Simulation summary

DFT-r2SCAN predicts that Sc4RuPt3 [P4/mmm] has a theoretical band gap of 0.0 eV.

r²SCAN+rVV10 predicts that Cs2NaAmBr6 [Fm-3m] has a theoretical band gap of 0.5 eV.

r²SCAN+U+rVV10 predicts that FeRu2(CO)6Cl6·8H2O [P-1] has a theoretical band gap of 2.1 eV.

DFT-HSE06 gives C2H8Cl2CoN4S2 [Cc] a theoretical band gap of 3.7 eV.

DFT-HSE06 gives La3BiO7 [Cmcm] a theoretical band gap of 2.9 eV.

G0W0 with spin-orbit coupling predicts that Ca3Ta2O8 [I41/a] has a theoretical band gap of 6.5 eV.

DFT-HSE06 gives NaPmSe2 [R-3m] (remark: 4f levels left out) a theoretical band gap of 2.5 eV.

DFT-r2SCAN gives Sm3S4 [I-43d] (remark: 4f levels left out) a theoretical band gap of 0.0 eV.

r²SCAN+U gives TiTaO4 [P21/c] a theoretical band gap of 1.0 eV.

DFT-HSE06 gives Mn3PtS8 [R-3m] a theoretical band gap of 1.0 eV.

evGW0@r²SCAN predicts that TiSn3S6Se2 [C2/m] has a theoretical band gap of 1.2 eV.

DD-r²SCANH with spin-orbit coupling predicts that ordered Mg0.25Hg0.25Zn0.5S [I-4] has a theoretical band gap of 3.1 eV.

SOGGA gives Hf2SnS5Te [P1] a theoretical band gap of 0.3 eV.

When Li2ZrO3 (C2/c) is measured, the smallest direct gap is 5.5 eV (powder, UV-vis diffuse reflectance). DFT-HSE06 gives m-lithium zirconate a theoretical band gap of 5.5 eV.

In the lab, Mo0.5W0.5Se2 (monolayer, P63/mmc) shows an optical gap of 1.65 eV (monolayer, 12 K, photoluminescence). r²SCAN+rVV10 gives WMoSe4 [Pm] a theoretical band gap of 1.1 eV.

HSEsol+SOC predicts that MoPt2 [Immm] has a theoretical band gap of 0.0 eV.